NiAsSe (space group P213); DFT (r2SCAN); electron phonon coupling lambda 0.26; three lowest branches share of lambda 13 %; superconducting temperature 0.00 K; superconducting temperature anisotropic 0.00 K; Sommerfeld coefficient with phonon enhancement 4.6 mJ/(K² mol of formula units); states of both spins at Fermi level 0.52 per eV per atom
Sr₃Pd₃Al₈ (space group #71); DFT (r2SCAN); theoretical band gap 0.00 eV
La₆IrPd₂ (space group #14); DFT (r2SCAN); energy above hull 30 meV/atom; cohesive energy 4.92 eV/atom; density 7.21 g/cm³; formation energy with spin-orbit coupling -0.583 eV/atom
AgCdGaTe₃ (space group #8); DFT (r2SCAN); lattice thermal conductivity along a at 300 K by the Boltzmann equation in r2SCAN 1.75 W/(m K); lattice thermal conductivity along b at 300 K by the Boltzmann equation in r2SCAN 2.22 W/(m K); lattice thermal conductivity along c at 300 K by the Boltzmann equation in r2SCAN 1.79 W/(m K); free path beyond which half of the heat is carried at 300 K by the Boltzmann equation in r2SCAN 77.0 nm; mean lattice thermal conductivity with one isotope of each element at 300 K by the Boltzmann equation in r2SCAN 1.93 W/(m K); share of the heat-carrying phonons' scattering that is by four-phonon collisions at 300 K by the Boltzmann equation in r2SCAN 25.7 %
TlMnPuCl₆ (space group #163); r2SCAN+U; theoretical least direct gap 2.00 eV; theoretical band gap with spin-orbit coupling 1.86 eV
Dy₂Cu₂In (space group #127); DFT (r2SCAN); states at the Fermi level 0.74 per eV per atom
CoSn-type iron monostannide, (101̄1) surface, top layer Sn, then FeSn and, on the other side, top layer 2 Fe, then Sn; DFT (r2SCAN); mean surface energy 1.25 J/m²; mean tensile surface stress averaged over directions 1.1 N/m
K₂HfH₆ (space group #189), point defect v_Hf, μ_i fixed by the host's decomposition phases; r2SCAN with HSE06 band edges; formation energy with Fermi level in mid gap 4.61 eV
Zr₃GeO₈ (101) (I4̄2m)/Au (111) (Fm3̄m); r2SCAN+rVV10 (remark: an idealized interface; this method failed its lab check); inverse interface capacitance with frozen ions 2.4 m²/F; added equivalent oxide thickness with frozen ions 0.8 Å
CoF₂ (100) (P4₂/mnm) on top of BaSi₂O₅ (100) (Pnma); r2SCAN+rVV10 with HSE06 band edges; valence offset (film less substrate) -1.68 eV; conduction offset (film less substrate) -3.40 eV
Na₂Al₂Te₃S (space group #5); r2SCAN+rVV10 shifted to the HSE06 gap; refractive index at long wavelengths 2.31; electronic permittivity 5.33; refractive index at 589 nm 2.46; birefringence at long wavelengths 0.111; birefringence at 589 nm 0.136; Abbe number 12
Sr3AcRhO6 (space group R-3c); hybrid DFT (HSE06); theoretical band gap 3.62 eV
rhodochrosite (manganese carbonate) (space group #167); rVV10; isotropic shear modulus 44.0 GPa; isotropic Young's modulus 116 GPa; isotropic Poisson's ratio 0.318; elastic constant C11 205 GPa; elastic constant C12 89.5 GPa; elastic constant C13 72.5 GPa; vs measured: C11 = 224 GPa (Brillouin scattering), C12 = 93 GPa (Brillouin scattering), C13 = 76 GPa (Brillouin scattering)
HfTi₃Bi₂As₂ (space group #156); DFT (r2SCAN); reflectance (450 nm) 53 %; reflectance (550 nm) 48 %; reflectance (633 nm) 47 %; reflectance (650 nm) 48 %
Co₄Ta₂O₉ (space group #165); r2SCAN+U; gap slope with pressure -12.5 meV/GPa; theoretical gap slope with log volume 2.24 eV; theoretical least direct gap slope with log volume 2.28 eV; log moment slope with log volume 0.10; hydrostatic bulk modulus 179 GPa; vs measured: bulk modulus = 170.6 GPa (equation-of-state fit to high-pressure cell volumes)
NaAlThO₄ (space group #62); hybrid DFT (HSE06); magnetic moment 0.00 μB per atom